In the laboratory, Na2P2PdO7 (C2/c, Z = 4, diffraction) shows a volume of the conventional unit cell of 622.1 Å³.